{"compound": "BaAg2ZnF8", "space_group": "No. 2", "method": "r2SCAN", "distance to the convex hull [meV per atom]": 62, "energy of cohesion [eV/atom]": 3.67, "ρ [g cm⁻³]": 5.18}
{"compound": "TlWOCl4", "space_group": "No. 12", "method": "r2SCAN+U+rVV10", "dNN(W–O) [Å]": 1.89, "dNN(W–Cl) [Å]": 2.37, "dNN(Tl–Cl) [Å]": 3.20}
{"compound": "Sr2PtSbO6", "space_group": "No. 12", "method": "r2SCAN", "distance to the convex hull [meV per atom]": 64, "energy of cohesion [eV/atom]": 4.92, "ρ [g cm⁻³]": 6.93, "spin-orbit-corrected formation energy per atom [eV/atom]": -2.037}
{"compound": "B2 WMo", "system": "(100)-oriented surface, top layer a half-occupied layer of Mo, then W", "method": "r2SCAN", "Δz of surface Mo (positive away from the slab center) [Å]": -0.25}
{"compound": "low-temperature monoclinic BiPO4", "system": "V_O, Wyckoff position 4e at (0.41, 0.2, 0.12)", "method": "DD-RSH-CAM", "remark": "further charges may be stable", "(+2/0) transition level above the valence band [eV]": 4.32, "(+2/0) transition level below the conduction band [eV]": 2.16}
{"compound": "AgC6F5", "space_group": "Cmcm", "system": "holes", "method": "HSE06 + spin-orbit coupling", "Seebeck coefficient α for a doping density of 1e+18/cm³ at 300 K [uV/K]": 535, "Seebeck coefficient α for a doping density of 1e+19/cm³ at 300 K [uV/K]": 339, "Seebeck coefficient α for a doping density of 1e+20/cm³ at 300 K [uV/K]": 158, "Seebeck coefficient α for a doping density of 1e+21/cm³ at 300 K [uV/K]": 32}
{"compound": "Ba2AgTe", "space_group": "No. 63", "method": "r2SCAN+rVV10", "number of electrons in occupied 5p states per Te atom": 5.4, "normalized first moment of the occupied Te 5p projected density of states about EF [eV]": -3.26}
{"compound": "emplectite BiCuS2", "system": "Cu_Bi", "method": "r2SCAN+rVV10 with HSE06 band edges", "remark": "further charges may be stable", "(0/-1) acceptor level above the valence band [eV]": 0.01, "(0/-1) acceptor level below the conduction band [eV]": 1.29, "(-1/-2) double acceptor level above the valence band [eV]": 0.19, "(-1/-2) double acceptor level below the conduction band [eV]": 1.11}
{"compound": "Mg2ZrPd3", "space_group": "No. 123", "method": "r2SCAN", "total magnetic moment per atom [μB per atom]": 0.00}
{"compound": "C28H24Cd2N6O12", "space_group": "P-1", "method": "r2SCAN+rVV10", "formation energy from the elements [eV/atom]": -0.31}
{"compound": "R-3c AlF3(11-20) on top of C2/c Bi2Se3O10(110)", "method": "r2SCAN+rVV10 with HSE06 band edges", "valence-band edge of AlF3 above that of Bi2Se3O10 [eV]": -3.47}
{"compound": "Sm3Au3Bi4", "space_group": "No. 220", "system": "(321)-oriented surface", "method": "r2SCAN", "remark": "may be polar", "γ_surf [J/m^2]": 0.87}
{"compound": "Mo5C3", "space_group": "No. 140", "system": "pressure: 4 GPa", "method": "r2SCAN", "DOS within ~0.4 eV of EF [states/eV per atom]": 0.541}
{"compound": "Cs2CuBr7", "space_group": "No. 139", "method": "r2SCAN+rVV10", "zz component of the Cs electric-field-gradient tensor in its principal axis system [×10²¹ V/m²]": -0.15, "(Vxx − Vyy)/Vzz at the Cs site": 0.00, "Cs quadrupolar coupling magnitude [MHz]": 0.012, "highest-frequency Cs NQR line [MHz]": 0.003, "zz component of the Cu electric-field-gradient tensor in its principal axis system [×10²¹ V/m²]": -8.51, "(Vxx − Vyy)/Vzz at the Cu site": 0.00}
{"compound": "Ni3Sn-type LaAl3", "space_group": "No. 194", "measured": "bulk modulus 63 GPa (high-pressure equation of state)", "method": "PBEsol", "bulk modulus B [GPa]": 68}
{"compound": "Zr2Pd2Ag2InAl", "space_group": "No. 115", "method": "r2SCAN", "volume [Å³ per atom]": 17.8}